According to r2SCAN, Zr$_2$V$_{12}$P$_7$ (P$\bar{6}$, no. 174) has an E$_{hull}$ of 0.0 meV atom⁻¹, a cohesive energy E$_c$ of 5.32 eV/atom, a D(E$_F$) of 0.52 per eV per atom, a bare linear specific-heat coefficient γ$_b$ of 25.4 mJ/(mol K²) and a D$_{calc}$ of 5.96 g/cm^3. According to r2SCAN, LaNiSn (C2/m, no. 12) has an E$_{hull}$ of 14 meV atom⁻¹, a cohesive energy E$_c$ of 4.58 eV/atom, a D(E$_F$) of 0.71 per eV per atom, a bare linear specific-heat coefficient γ$_b$ of 5.04 mJ/(mol K²), a D$_{calc}$ of 7.49 g/cm^3 and a ΔE$_f$ with SOC of -0.638 eV/atom. As measured, LaNiSn (Pnma) has a Sommerfeld coefficient of 11.4 mJ/(mol K²) (at low temperatures, from the heat capacity).